Computed values

crystal & space group & case & experiment & functional & result \\
\hline
Pd$_5$InP & #123 & - & - & r²SCAN & enthalpy of formation -0.60 eV/atom \\
CrVO$_4$ (chromium vanadate) & #13 & - & - & r2SCAN+U & ρ 4.81 g/cc \\
Ca on 2-plane Si on GaP(110) & - & - & - & r2SCAN & electron barrier height 1.24 eV \\
tetragonal rutile tin dioxide & - & - & - & LDA & harmonic mean of the directional hole effective masses 1.445 m₀ \\
In2AlSb2As & I-4m2 & - & - & PET-OMAD-S (machine-learned potential) & volume 30.5 Å³ per atom \\
CuTe$_2$Cl & #14 & - & volume = 27.39 Å³/atom (diffraction) & r2SCAN+rVV10 & volume 27.2 Å³ per atom \\
La$_2$SiCl$_2$ & #166 & - & - & r2SCAN+D4 & volume 31.1 Å³ per atom \\
BaLaMgScTe5 & Cmc21 & - & - & HSE06 under pressure (with r2SCAN's cells and pressures) & HSE06 minimum direct gap deformation potential dE_g^dir/d ln V 1.44 eV \\
Hf$_2$ZrS$_4$Te$_2$ & #12 & 2D sheet, 2 layers & - & optB88-vdW & surface electron affinity 5.20 eV \\
Lu$_3$BO$_6$ & #189 & - & - & PBE0 & enthalpy of formation -3.40 eV/atom \\
MgGaAlSe$_4$ & #82 & - & - & r2SCAN+rVV10 & lowest optical phonon frequency ω$_{opt}$(Γ) 83 1/cm; highest zone-centre phonon wavenumber with the longitudinal-optical (LO) correction 393 1/cm \\
Ga$_5$Al(BO$_3$)$_6$ & #2 & gap: G0W0, wavelength: 265, thickness: 500 & - & an independent-particle absorption spectrum (r2SCAN, shifted to G0W0's gap) & calculated optical absorption edge minus bandgap 0.02 eV; RI at 265 nm 1.81; Δn(265 nm) 0.092 \\
Te$_2$Br (ditellurium bromide) & #59 & - & - & diffusion Monte Carlo on cohesion (with LDA's fixed nodes) & diffusion Monte Carlo cohesive energy 2.12 eV/atom \\
YC4 & Cmcm & - & - & linear response in r2SCAN & electron-phonon coupling constant 0.38 \\
Li$_5$Ti$_3$O$_8$ & #10 & - & - & r2SCAN+U & calculated E$_g$ (direct) 0.98 eV \\
NaCuHfSe$_2$S & #63 & - & - & r²SCAN & effective mass of electrons 0.53 m₀ \\
W$_2$CoB$_2$ & #127 & - & W2CoB2 (Immm): volume = 10.26 Å³/atom (diffraction) & r²SCAN & volume 10.2 Å³ per atom \\
Hf$_2$Cd & #139 & - & - & GGA-PBE & electronic density of states near the Fermi level (within about 0.2 eV) 0.659 states/eV per atom; Fermi-surface average of v$_F$ 3.626 10⁵ m/s \\
AgI3 & Cm & - & - & r2SCAN+rVV10 & ρ 5.65 g/cc; cohesive energy (E$_{coh}$) 1.99 eV/atom \\
AlV$_2$S$_4$ & #109 & transition: Néel & - & r2SCAN fit to orders, mean field & mean-field Néel temperature T_N from energy mapping 503 K \\
2H-SnS2 & P-3m1 & +1.6% biaxial strain in the (0001) plane & unstrained SnS2 (P-3m1): smallest direct gap = 2.88 eV (optical measurement) & PBE+D3 & calculated smallest valence-to-conduction band gap at the same k-point 1.098 eV \\
AgIF$_2$ & #166 & - & - & r2SCAN+D4 & magnetic moment 0.00 μB/atom \\
MgMoN$_2$ & #194 & at 12 GPa & - & HSE06@PBE & calculated smallest valence-to-conduction band gap at the same k-point 2.338 eV \\
CdCN2 & R-3m & - & - & PET-MAD, quasi-harmonic to first order (on a structure that the potential relaxed and DFT didn't) & average linear thermal expansion coefficient at 300 K (machine-learning potential) 10.3 ppm/°C; MLIP-predicted mean CLTE, 300 K to 1000 K 11.3 ppm/°C; axial thermal expansivity along a at T = 300 K using a machine-learned force field 10.1 ppm/°C; linear thermal expansion coefficient along the b axis at 300 K from a machine-learned potential 10.1 ppm/°C; α$_c$ (300 K, MLIP) 10.7 ppm/°C \\
CrB-type calcium monosilicide & #63 & at 8 GPa & CaSi (Cmcm) at ambient pressure: volume = 24.22 Å³/atom (diffraction) & r²SCAN & volume 21.2 Å³ per atom \\
K$_3$Au$_5$Tl & #74 & - & - & GGA-PBE & ρ 8.75 g/cc; E$_{compound}$ − E$_{competing}$ phases 0 meV per atom; cohesive energy (E$_{coh}$) 2.50 eV/atom; DOS at E$_F$ 0.296 per eV per atom \\
Tl$_2$Ba$_2$Si$_2$O$_7$ & #166 & - & - & DD-r2SCANH with spin-orbit coupling & DD-r2SCANH minimum direct gap minus fundamental gap 0.51 eV \\
KCoF$_4$ & #36 & - & - & r2SCAN+U & ρ 3.35 g/cc; E$_{compound}$ − E$_{competing}$ phases 31 meV per atom \\
CeIr$_2$Si$_2$ & #129 & - & - & r²SCAN & ρ 11.32 g/cc; cohesive energy (E$_{coh}$) 6.64 eV/atom; DOS at E$_F$ 0.62 per eV per atom \\
Pb$_5$Ge$_{11}$ & #156 & +2% biaxial strain in the (0001) plane & - & LDA & electronic density of states near the Fermi level (within about 0.4 eV) 0.209 states/eV per atom \\
ZnSnCSe & I212121 & +1.5% uniaxial strain along [010], other dimensions held & - & PBEsol+U & strain-induced change in total energy 1.593 meV per atom; σ (uniaxial, tension positive) 1.849 GPa \\
Ge$_2$SiN$_4$ & #9 & +1.5% biaxial strain in the (100) plane & - & GGA-PBEsol & average in-plane stress (tensile positive) 6.043 GPa \\